[PBEsol+DMFT] O3RuY [Pnma, orthorhombic], (010) plane strained biaxially by +2.4%, remaining dimensions unchanged: Sommerfeld constant = 58.90 mJ/(mol K²)
[DFT (r2SCAN)] Cr5Rh6Zn [Immm, orthorhombic]: atomisation energy per atom = 4.48 eV/atom, D(E_F) = 0.92 per eV per atom, unenhanced Sommerfeld coefficient γ = 26.0 mJ/(mol K²), crystallographic density D_x = 9.62 g/cm³
[PBEsol+DMFT] B4V3 [Immm, orthorhombic], (010) surface plane, 6.0 Å thick: Sommerfeld constant = 24.255 mJ/(mol K²)
[r2SCAN+U] Cl2Cu3F6Ge [C2/m, monoclinic]: distance to the convex hull = 67 meV/atom, D(E_F) = 0.20 per eV per atom, unenhanced Sommerfeld coefficient γ = 5.6 mJ/(mol K²), crystallographic density D_x = 4.44 g/cm³
[DFT (r2SCAN)] AgMgScZr [P4mm, tetragonal]: distance to the convex hull = 39 meV/atom, atomisation energy per atom = 3.69 eV/atom, D(E_F) = 0.84 per eV per atom, unenhanced Sommerfeld coefficient γ = 7.92 mJ/(mol K²), crystallographic density D_x = 5.26 g/cm³
[DFT (r2SCAN)] Ga4La2PdPt3 [P-4m2, tetragonal]: distance to the convex hull = 0.0 meV/atom, atomisation energy per atom = 5.08 eV/atom, D(E_F) = 0.62 per eV per atom, unenhanced Sommerfeld coefficient γ = 14.6 mJ/(mol K²), crystallographic density D_x = 10.61 g/cm³, formation enthalpy with spin-orbit coupling = -1.037 eV/atom
[DFT (r2SCAN)] cotunnite-type lead bromide (PbBr2), P = 2 GPa: lowest optical-branch frequency at the BZ center (negative for an imaginary mode) = 23.47 cm^-1, coefficient of linear expansion at 300 K averaged over the three principal axes = 20.08 ppm/K, overall Grueneisen parameter (T = 300 K) = 1.518, C_p(300 K) = 75.63 J/(mol K), third-law entropy at 298.15 K = 151.14 J/(mol K); vs lab value: PbBr2 (Pnma) at ambient pressure: heat capacity 79.5 J/(mol K) (297 K), standard entropy 161.1 J/(mol K) (298 K)
[DFT (r2SCAN)] bixbyite gadolinium oxide (Gd2O3): average atomic volume at 300 K = 15.89 Å^3/atom, theoretical density at a temperature of 300 K = 7.58 g/cm³, static bulk modulus B_0 = 142 GPa, bulk modulus K at T = 0 K = 139 GPa, bulk modulus K at T = 300 K = 137 GPa, C_p(300 K) = 105.0 J/(mol K); vs lab value: volume 15.70 Å³/atom (diffraction), density 7.407 g/cm³ (cubic D5_3), bulk modulus 125 GPa (powder, equation of state), heat capacity 106.7 J/(mol K) (298.15 K)
[DFT (r2SCAN)] B2C2Eu [I4/mcm, tetragonal]: distance to the convex hull = 0.0 meV/atom, atomisation energy per atom = 6.42 eV/atom, D(E_F) = 0.21 per eV per atom, unenhanced Sommerfeld coefficient γ = 2.50 mJ/(mol K²), crystallographic density D_x = 5.90 g/cm³
[PBEsol+DMFT] Co4IrTa [F-43m, cubic], biaxially strained by +0.75% in the (001) plane: Sommerfeld constant = 76.92 mJ/(mol K²)
[DFT (r2SCAN)] As5PSc6 [C2/m, monoclinic]: distance to the convex hull = 3 meV/atom, atomisation energy per atom = 5.10 eV/atom, D(E_F) = 0.11 per eV per atom, unenhanced Sommerfeld coefficient γ = 3.0 mJ/(mol K²), crystallographic density D_x = 4.62 g/cm³
[DFT (r2SCAN)] Ga2Ni9Ta [P4/mmm, tetragonal]: distance to the convex hull = 0.0 meV/atom, atomisation energy per atom = 4.95 eV/atom, D(E_F) = 0.48 per eV per atom, unenhanced Sommerfeld coefficient γ = 13.7 mJ/(mol K²), crystallographic density D_x = 10.34 g/cm³, formation enthalpy with spin-orbit coupling = -0.325 eV/atom